Task: estimate the PBEsol+DMFT result for L12 TiIr3 in Pm-3m.
Answer: Sommerfeld coefficient γ 7.116 mJ/(mol K²)

Q: What does PET-OMat corrected by r²SCAN, by thermodynamic integration give for MnZnS₂ in P3m1?
A: The melting temperature from a DFT-corrected interatomic potential is 1391 K, the heat of fusion by a potential corrected by DFT is 84.8 kJ/mol and the volume change on melting (DFT-corrected potential) is 5.4 %.

Q: What does r²SCAN give for FeMgY₂C in P4/mmm?
A: The energy above the convex hull is 57 meV atom⁻¹, the cohesive energy E_c is 4.65 eV atom⁻¹, the N(E_F) is 0.70 per eV per atom, the γ_bare is 8.20 mJ/(mol K²) and the crystal density is 4.60 g cm⁻³.

Task: estimate the PBEsol+DMFT result for ZnMo₂C in P6̄m2.
Answer: Sommerfeld coefficient γ 4.188 mJ/(mol K²)

Q: What does r²SCAN give for Rh3PtBi4 in P2/m?
A: The energy above the convex hull is 7 meV atom⁻¹, the cohesive energy E_c is 4.10 eV atom⁻¹, the N(E_F) is 0.61 per eV per atom, the γ_bare is 11.52 mJ/(mol K²), the crystal density is 12.94 g cm⁻³ and the formation energy per atom including spin-orbit coupling is -0.116 eV atom⁻¹.

Q: What does r²SCAN give for Fe5Co3 in Cmmm?
A: The energy above the convex hull is 0.0 meV atom⁻¹, the cohesive energy E_c is 4.87 eV atom⁻¹, the N(E_F) is 0.27 per eV per atom, the γ_bare is 5.04 mJ/(mol K²) and the crystal density is 8.30 g cm⁻³.

Task: estimate the r²SCAN result for Ca6Ir2Ag in Immm.
Answer: energy above the convex hull 24 meV atom⁻¹, cohesive energy E_c 3.60 eV atom⁻¹, N(E_F) 0.52 per eV per atom, γ_bare 11.07 mJ/(mol K²), crystal density 4.88 g cm⁻³ and formation energy per atom including spin-orbit coupling -0.297 eV atom⁻¹

Q: What does PBEsol+DMFT give for FeTa₄P in P4/mcc?
A: The Sommerfeld coefficient γ is 12.816 mJ/(mol K²).

Task: estimate the r²SCAN result for Y2CuZn3Al4 in P-4m2.
Answer: energy above the convex hull 41 meV atom⁻¹, cohesive energy E_c 3.53 eV atom⁻¹, N(E_F) 0.32 per eV per atom, γ_bare 7.4 mJ/(mol K²) and crystal density 5.04 g cm⁻³

Task: estimate the r²SCAN, harmonic result for HgMg₁₁Sc in C2/m (element: Sc).
Answer: upper edge divided by lower edge of the lowest-frequency gap in the r2SCAN phonon spectrum (set to 1 without a gap) 1, zero-point energy (r2SCAN) 32.4 meV atom⁻¹, r²SCAN-calculated S_vib at 298 K 432 J/(mol K), mean vibration frequency of scandium atoms with the r²SCAN meta-GGA 99 cm-1, ⟨F⟩_Sc (r²SCAN) 27 N/m and one-dimensional root-mean-square displacement of scandium at 0 K from r2SCAN 0.0632 angstrom

Q: What does r²SCAN give for Sn₄AuCu₃La₂ in P4̄m2?
A: The energy above the convex hull is 5 meV atom⁻¹, the cohesive energy E_c is 4.14 eV atom⁻¹, the N(E_F) is 0.37 per eV per atom, the γ_bare is 8.6 mJ/(mol K²), the crystal density is 8.54 g cm⁻³ and the formation energy per atom including spin-orbit coupling is -0.542 eV atom⁻¹.

Task: estimate the r²SCAN result for SrRuO3 in I4/mcm.
Answer: energy above the convex hull 6 meV atom⁻¹, cohesive energy E_c 5.37 eV atom⁻¹, N(E_F) 0.22 per eV per atom, γ_bare 2.65 mJ/(mol K²) and crystal density 6.48 g cm⁻³
Experimentally, SrRuO3 (Pnma) has a Sommerfeld coefficient of 30 mJ/(mol K²) (from 1 to 7 K, by relaxation calorimetry, on a polycrystal). Experimentally, SrRuO3 (orthorhombic perovskite, Pnma) has a density of 6.518 g/cm³.